Simulation summary

revPBE gives spinel MnCr2S4 in Fd-3m a spin magnetic moment of Mn of 4.02 Bohr magnetons and a spin magnetic moment of Cr of 2.74 Bohr magnetons. Measurements on it find an ordered moment of 4.7 μB (powder, for Mn, 4.2 K, neutron diffraction) and an ordered moment of 3 μB (powder, for Cr, 4.2 K, neutron diffraction).
r2SCAN meta-GGA predicts that K3Mg2PaO6 in C2/m has an electron density-of-states effective mass of 23 m_0, an effective density of states in the conduction band at 300 K of 2.9e+21 cm⁻³, a CB1–CB2 separation of 0.57 eV, a valence-band hole effective mass of 2.2 m_0, a mh* (DOS) of 3.2 m_0 and an effective valence band density of states (300 K) of 1.4e+20 cm⁻³.
r2SCAN with HSE06 band edges gives interstitial Si in X2-Y2SiO5 in C2/c (in the growth that favours it most) an E_f(q = +4, EF = E_VBM) of -10.62 eV, an E_f(q = +3, EF = E_VBM) of -6.94 eV, an E_f(q = +2, EF = E_VBM) of -4.47 eV, an E_f(q = +1, EF = E_VBM) of 0.50 eV, an E_f(q = 0, EF = E_VBM) of 4.45 eV and an E_f(q = -1, EF = E_VBM) of 9.91 eV.
r2SCAN meta-GGA gives CaAu2Zn2Ga in P-3m1, #164 an unscreened Drude plasma energy of 6.91 eV, a minimum Drude plasma frequency over polarization directions of 4.92 eV, a lowest plasmon energy of 11.62 eV, a quasi-static Q_LSPR (−ε1/ε2) at 633 nm of 0.75 and a percentage of solar radiation absorbed by an opaque slab of 27 %.
r2SCAN meta-GGA gives YScCr2B8 in P2/m, #10 an occupation n_4d per Y atom of 2.1, a band center ε_4d − EF of occupied Y states of -4.09 eV, an occupation n_3d per Sc atom of 1.7, a band center ε_3d − EF of occupied Sc states of -3.24 eV, an occupation n_3d per Cr atom of 5.0 and a band center ε_3d − EF of occupied Cr states of -2.67 eV.
r2SCAN meta-GGA predicts that LaInO3 in P21/m, #11 (temp. 600 K) has a median speed of the phonons responsible for heat conduction along the hardest heat-flow direction of 1.6 km s⁻¹ and a median lifetime of the phonons responsible for heat conduction along the hardest heat-flow direction of 7.1 ps.
r2SCAN meta-GGA predicts that ZnGaAlSe4 in I-4, #82 has a Zn root mean square displacement (1D RMSD) at 0 K of 0.049 Å, a Ga root mean square displacement (1D RMSD) at 0 K of 0.044 Å, an Al root mean square displacement (1D RMSD) at 0 K of 0.052 Å and a Se root mean square displacement (1D RMSD) at 0 K of 0.043 Å.
r2SCAN meta-GGA predicts that AgPtAuO4 in Imma, #74 has a calculated energy gap including spin-orbit interaction of 0.00 eV.
r2SCAN meta-GGA gives Sr2CoPdAs4 in Amm2 a net magnetic moment μ of 0.00 Bohr magnetons per atom.
SevenNet-l3i5 (machine-learned potential) gives NaLiGeTeO6 in R3, #146 an E_f of -1.57 eV/atom.
r2SCAN meta-GGA predicts that Ba2Ta2O7 in Cmcm, #63 has a Δa/a0 in percent at a ΔV/V0 of 1% of 0.12, a per cent change in b-axis length for a unit-cell volume change of 1 per cent of 0.70 and a percentage change in lattice constant c for a volume change of 1% of 0.18.
r2SCAN+rVV10 gives CsNpS2 in P63/mmc, #194 an effective mass of conduction electrons within the a–b plane of 0.36 m_0 and a conduction-band effective mass along c of 0.56 m_0.
r2SCAN meta-GGA predicts that Pd3CuZn5 in P-31m, #162 has a bandwidth of hyperbolic dispersion of 0.00 eV, a chroma √(a*² + b*²) of 28, a L* of 88, a redness (a*) of 6, a b* value of 27 and a lowest plasma energy ħω_p over all polarisations of 8.09 eV.
HSE06 hybrid DFT gives K4ZrS4 in P-1, #2 a calculated band-gap energy of 4.13 eV.
r2SCAN + spin-orbit coupling gives electrons in Rb2Se3 in Cmc21 (remark: The undoped crystal's own electrons and holes change the coefficient by 10 μV/K or more up to 10¹⁸ per cm³ at 900 K, and the second set's often at heavier doping and lower temperature too. Those values hang on the gap, and on giving electrons and holes the same relaxation time. r2SCAN usually makes a gap too narrow. HSE06 gives these bands a gap of 1.55 eV) a peak relaxation-time-normalized power factor at 300 K of 6.3 ×10¹⁰ W/(m K² s), a peak relaxation-time-normalized power factor at 600 K of 17 ×10¹⁰ W/(m K² s) and a peak relaxation-time-normalized power factor at 900 K of 26 ×10¹⁰ W/(m K² s).
r2SCAN meta-GGA predicts that Au4AlSn5 in C2/m, #12 has an occupation n_5p per Sn atom of 2.4 and a band center ε_5p − EF of occupied Sn states of -3.17 eV.